First-principles data

When Ra2PtH6 (space group Cmce) is calculated with DFT (r2SCAN), the volume is 16 Å³/atom.
When monoclinic ordered NaI1.5Br0.5 (space group C2/m) is calculated with DFT-PBEsol, the volume is 39 Å³/atom.
When hexagonal Y6PtTe2 (space group P-62m) is calculated with r²SCAN+rVV10, the volume is 27 Å³/atom.
When rhombohedral AcCd2BiO6 (space group R3) (R3 atomic arrangement with 71% mixed pairs) is calculated with DFT-PBEsol, the volume is 15 Å³/atom.
We ran DFT (r2SCAN) on tetragonal Hf2MoPd (space group P4/mmm) and found that its volume is 18 Å³/atom.
When cubic YMo2 (space group Fd-3m) is calculated with DFT (r2SCAN), the volume is 20 Å³/atom.
We ran DFT (LDA) on tetragonal LaRuSi3 (space group I4mm) and found that its volume is 17 Å³/atom.
We ran DFT (r2SCAN) on monoclinic Sr3Ge3Si (space group C2/m) and found that its volume is 27 Å³/atom.
We ran DFT (r2SCAN) on orthorhombic ErMnGe (space group Pnma) and found that its volume is 19 Å³/atom. In the lab, it shows a volume of 19.19 Å³/atom (diffraction).
We ran DFT (r2SCAN) on SrP5 (space group P21/m) and found that its volume is 23 Å³/atom.
We ran DFT (r2SCAN) on rock-salt RbBr (space group Fm-3m) and found that its volume is 42 Å³/atom. In experiments on RbBr (Fm-3m), the volume is 40.65 Å³/atom (diffraction).
We ran DFT-PBEsol on orthorhombic CrIr2Co (space group Pmmn) and found that its volume is 12 Å³/atom.
We ran rigid-ion Morse (force field) on ZrTiO4 (space group Pmmm) (+1.2% uniaxial strain along [010]) and found that its volume is 12 Å³/atom.
We ran r²SCAN+rVV10 on La6GeSe3S2 (space group C2/m) and found that its volume is 28 Å³/atom.
When monoclinic Rb2Hg2CdSe4 (space group C2/m) is calculated with r²SCAN+rVV10, the volume is 29 Å³/atom.
We ran DFT (r2SCAN) on Rb4CaPu3O8 (space group R-3m) and found that its volume is 18 Å³/atom.
We ran r²SCAN0 on monoclinic Sc8SnSi7O28 (space group Cm) and found that its volume is 12 Å³/atom.
When monoclinic Ba4CuRe2O12 (space group C2/m) is calculated with DFT (r2SCAN), the volume is 14 Å³/atom.
We ran vdW-DF3-opt2 on trigonal Ge3S2Te4 (space group P3m1) (pressurized to 2 GPa) and found that its volume is 24 Å³/atom.
We ran r²SCAN+rVV10 on RbICl4 (space group I4/mcm) and found that its volume is 33 Å³/atom.
When rhombohedral Au2Ag2SnSb (space group R3m) is calculated with rev-vdW-DF2, the volume is 23 Å³/atom.
When tetragonal La2Pt4GaSn3 (space group P-4m2) is calculated with DFT (r2SCAN), the volume is 22 Å³/atom.
We ran PET-OMAD-S (machine-learned potential) on trigonal Ba3Mg2Cu2As4 (space group P-3m1) (ε_[11-20] = -1%, uniaxial) and found that its volume is 25 Å³/atom.
When monoclinic Fe2Ir (space group C2/m) is calculated with DFT-PBEsol, the volume is 12 Å³/atom.
When tetragonal Cu4Zn4Ga (space group I4/mmm) is calculated with DFT (r2SCAN), the volume is 13 Å³/atom.
When rhombohedral Ba2Sr2Bi3SnO12 (space group R-3) is calculated with r²SCAN+rVV10, the volume is 15 Å³/atom.
When CsAuHgTe2 (space group Cmme) is calculated with r²SCAN+D3(BJ)-ATM, the volume is 37 Å³/atom.
We ran PET-OMAD-S+D3(BJ) (machine-learned potential) on trigonal SrBaPCl (space group P3m1) and found that its volume is 34 Å³/atom.
When orthorhombic ordered Ga0.75Al0.25Sb (space group Amm2) is calculated with MACE-MPA-0 (machine-learned potential), the volume is 30 Å³/atom.
We ran HSE06+D3 on orthorhombic AtCl3 (space group Cmc21) (remark: doubtful: it relaxed to a cell whose proportions differ from the given one's by over 8%) and found that its volume is 34 Å³/atom.
When tetragonal CaCuAuP (space group P4/nmm) is calculated with DFT (r2SCAN), the volume is 19 Å³/atom.
When orthorhombic Ca2Ag5Ga5 (space group Pmmm) is calculated with DFT (r2SCAN), the volume is 19 Å³/atom.